PBEsol run on SrPdF6 in Fm-3m, no. 225, +3% equibiaxial strain in (001), other strain components zero finished: static k value = 5.7
r2SCAN run on β-silicon nitride in P63/m, no. 176 finished: static k value = 7.7; vs measured: static permittivity = 7.9 (ceramic, hot-pressed, at 10 GHz)
r2SCAN run on SrCu2SiSSe3 in P1 finished: static k value = 11.6
r²SCAN and r²SCAN+rVV10 run on La2YIn3Te6 in C2/m, no. 12 finished: static k value = 23.9
r2SCAN run on Cu2ZnCdV2O8 in C2/m, no. 12 finished: static k value = 16.7
PBEsol run on Zn4S2SeTe in Amm2, no. 38 (remark: doubtful) finished: static k value = 10.4
r²SCAN+U, with HSE06's ε∞ run on Na3CaFe2(PO4)3 in C2/m finished: static k value = 13.4
HSE06 run on TiPo3O8 in Ia-3, no. 206 finished: static k value = 51.0
r²SCAN and HSE06 run on orthorhombic SrTcO3 finished: static k value = 22.1
r²SCANh run on ABW-type LiZnAsO4·H2O finished: static k value = 6.7
r²SCAN and r²SCAN+rVV10 run on Sn2SiS4 in P21/c, no. 14 finished: static k value = 21.9
r2SCAN run on InGa3N4 in Pmm2, no. 25 (remark: doubtful) finished: static k value = 11.0
r²SCAN+U and HSE06 run on Mn2Si(P2O7)2 in C2/c, no. 15 finished: static k value = 6.3
r2SCAN run on Ba2TiOF6 in Cc, no. 9 finished: static k value = 11.9
r2SCAN run on α-zinc pyrovanadate finished: static k value = 9.4; vs measured: static permittivity = 9.67 (polycrystal, microwave dielectric measurement)
r²SCAN and HSE06 run on BaCr2S4 in Pmmn, no. 59 finished: static k value = 10.9
r²SCAN and HSE06 run on Ba2EuNbO6 in C2/c, no. 15 finished: static k value = 42.9; vs measured: Ba2EuNbO6 (I4/m): static permittivity = 40 (Hakki-Coleman resonator)
PBEsol run on B3Al4P3As4 in R3m (remark: doubtful) finished: static k value = 11.7
r2SCAN run on ZnSc2SeS3 in Cm, no. 8, constrained to the ZnGa2SeS3 lattice finished: static k value = 9.4
r2SCAN run on Ag3Sn2Si3P6 in I-43m, no. 217 finished: static k value = 23.8
PBEsol run on CdGaAlSSe3 in P1, no. 1 finished: static k value = 9.7
PBEsol run on MgCd2Se3 in Cc (remark: doubtful) finished: static k value = 9.5
r²SCAN and r²SCAN+rVV10 run on LaMg3Sb3 in R-3, no. 148 finished: static k value = 17.8
r2SCAN run on HfNb(PO4)3 in R3c, no. 161 finished: static k value = 10.2
r2SCAN run on SiO2 (silica) in Ama2, no. 40 finished: static k value = 3.8; vs measured: SiO2 (phase not stated): static permittivity = 4 (298 K)
PBEsol run on RbAlC2O6 in R-3, no. 148 finished: static k value = 6.2
r²SCAN+D4 run on Al4GaN5 in Immm, no. 71 finished: static k value = 20.9
r²SCAN+U and HSE06 run on K2Fe(SO4)2·2H2O in P-1, no. 2 finished: static k value = 6.1
r²SCAN and r²SCAN+rVV10 run on CaSc2Te4 in P2/m, no. 10 finished: static k value = 17.7
r2SCAN run on Al5C3N in P63mc, no. 186, +1% [11-20] uniaxial strain, lateral dimensions fixed finished: static k value = 14.3
SOGGA run on TlI (thallium iodide) in Fm-3m, no. 225, constrained to the TlAt lattice finished: static k value = 19.6; vs measured: unstrained TlI (Cmcm): static permittivity = 20.4
PBEsol run on LiNa2SbSeS3 in Cm, no. 8 finished: static k value = 13.8